crystal; space group; case; method; Sommerfeld coefficient γ [mJ/(mol K²)]; observed
WMo2Co2; I4mm; (1 0 0) facet, 10.8 Å film; PBEsol+DMFT; 38.295; -
Ti2W2C3; I4/mmm; -; PBEsol+DMFT; 8.862; -
TaPd2Ni; P4/mmm; -3.6% biaxial strain in the (001) plane; PBEsol+DMFT; 23.176; -
A15 V3Au; Pm-3n; -; PBEsol+DMFT; 38.468; -
Cr5Ir; P4/mmm; -3% biaxial strain in the (001) plane; PBEsol+DMFT; 18.732; -
Hf7Mo; P4/mmm; -; PBEsol+DMFT; 32.120; -
Co4RuNi; P-6m2; -; PBEsol+DMFT; 85.62; -
CoPd; -; (0001)-cut slab, about 8 Å thick ({111} on the underlying cubic axes); PBEsol+DMFT; 52.82; -
AgNiO2; C2/m; -; PBEsol+DMFT; 8.048; -
Pd3O8; R-3; -; PBEsol+DMFT; 19.25; -
TiFe2Al; P4/mmm; -; PBEsol+DMFT; 16.260; -
rutile-type ruthenium oxide (RuO2); -; -; PBEsol+DMFT; 13.647; Sommerfeld coefficient = 5.13 mJ/(mol K²) (from 1.1 to 10 K, from the heat capacity, on a single crystal)
NiCu4; -; (110) film, about 8 Å thick ({210} on the underlying cubic axes), with Ru for the outermost Cu; PBEsol+DMFT; 81.45; -
Cu2CdVS2Se2; Fmm2; -; PBEsol+DMFT; 37.480; -
CoNi4; C2/m; -; PBEsol+DMFT; 87.55; -
Ca4Ni; Pm-3m; -; PBEsol+DMFT; 8.785; -
VRhSb; F-43m; at 5 GPa; PBEsol+DMFT; 25.980; -
MoPt2-type VPt2; -; +2% biaxial strain in the (001) plane; PBEsol+DMFT; 6.834; -
rutile VO2; P42/mnm; -; PBEsol+DMFT; 17.448; -
NiZn2Al; P6_3/mmc; on the lattice of PtZn2Al; PBEsol+DMFT; 2.784; -
CuCo3Al2; P4/mmm; on the lattice of TiCo3Al2; PBEsol+DMFT; 20.508; -
CaNiSnGe2; I4mm; -; PBEsol+DMFT; 5.040; -
CrGa; Fd-3m; -; PBEsol+DMFT; 5.744; -
B20 chromium monogermanide (CrGe); P2_13; -1.5% uniaxial strain along [111]; PBEsol+DMFT; 12.828; -
MoPt3; Pm-3m; -; PBEsol+DMFT; 23.428; -
Hf2CrB6; P6/mmm; (10-10) facet, 9.2 Å film; PBEsol+DMFT; 30.843; -
Fe7Co9; I4/mmm; -; PBEsol+DMFT; 276.6; -
D022 niobium trialuminide (NbAl3); I4/mmm; +2.25% shear strain between [100] and [001]; PBEsol+DMFT; 1.536; -
ordered Sc2Hf0.5Zr0.5Co3; I4/mmm; -; PBEsol+DMFT; 22.686; -
V2GeO; R3m; -; PBEsol+DMFT; 12.928; -
NiCuAl2; Fm-3m; (1 1 0) facet, 4.1 Å film; PBEsol+DMFT; 3.148; -
HfMn2P2; -; (100)-cut slab, about 8 Å thick (on the ordered crystal's own axes), with Fe for the outermost Mn; PBEsol+DMFT; 13.090; -